{"formula": "gamma-TiCu", "sg": "P4/nmm", "case": "(100) surface, 6.2 Å film", "xc": "PBEsol", "N(EF) [states/eV per atom]": 1.032}
{"formula": "Ti4PdCd", "sg": "P4/mmm", "xc": "r²SCAN", "bulk elastic modulus [GPa]": 125}
{"formula": "BiGa", "sg": "F-43m", "case": "same cell size and shape as GaSb", "xc": "PBE+D3", "Hill shear modulus [GPa]": 22.04, "VRH Young's modulus [GPa]": 59.24, "C11 [GPa]": 81.39, "C12 [GPa]": 54.14, "C44 [GPa]": 30.43, "ν (Hill average)": 0.344}
{"formula": "CaSnF4", "sg": "P4/nmm", "xc": "PBE+D3(BJ)", "mean atomic volume [Å3/atom]": 15.2}
{"formula": "NaNCO", "sg": "R3m", "case": "+2.4% equibiaxial strain in (0001)", "observed": "unstrained NaNCO (R3m): volume = 13.93 Å³/atom (diffraction)", "xc": "PBEsol", "mean atomic volume [Å3/atom]": 14.8}
{"formula": "CrICl₂", "sg": "C2/m", "xc": "r2SCAN+U+rVV10", "calculated density [g/cm^3]": 3.92, "formation energy ΔEcp relative to the most competing phases [meV atom⁻¹]": 10}
{"formula": "Na₃AlP₂O₈", "sg": "C2/c", "xc": "r²SCAN", "theoretical direct band gap [eV]": 6.12}
{"formula": "In6Se5S", "sg": "Cm", "case": "sheet, 1 layer", "xc": "MACE-MPA-0+D3(BJ) (machine-learned potential)", "energy of cleavage [J/m²]": 0.29}
{"formula": "Ge₂SbInTe₅", "sg": "P3m1", "case": "-1.2% equibiaxial strain in (0001)", "observed": "unstrained Ge2SbInTe5 (trigonal, P-3m1): density = 6.4356 g/cm³ (X-ray density from lattice parameters)", "xc": "r2SCAN+rVV10", "cell parameter a [Å]": 4.188, "lattice constant c [Å]": 34.69, "calculated density [g/cm^3]": 6.430, "avg. NN distance rNN [Å]": 2.900, "shortest Sb–neighbor distance in the first coordination shell [Å]": 2.964, "first-shell Sb bond distance (max.) [Å]": 3.203}
{"formula": "SrCa4O5", "sg": "C2/m", "xc": "r²SCAN", "energy gain upon hole self-trapping [eV]": 0.26, "self-trapped hole level depth [eV]": 1.01}
{"formula": "MgNiO3", "sg": "R-3", "case": "gap: HSE06, wavelength: 589, thickness: 500", "xc": "r2SCAN with independent particles and HSE06's gap", "ion-clamped dielectric constant within the independent-particle approximation (IPA)": 6.60}
{"formula": "Ni₄Mg₅Tb₃H₁₆", "sg": "R3", "xc": "r²SCAN", "calculated density [g/cm^3]": 4.90, "formation energy ΔEcp relative to the most competing phases [meV atom⁻¹]": 91, "electronic DOS g(EF) [per eV per atom]": 0.24}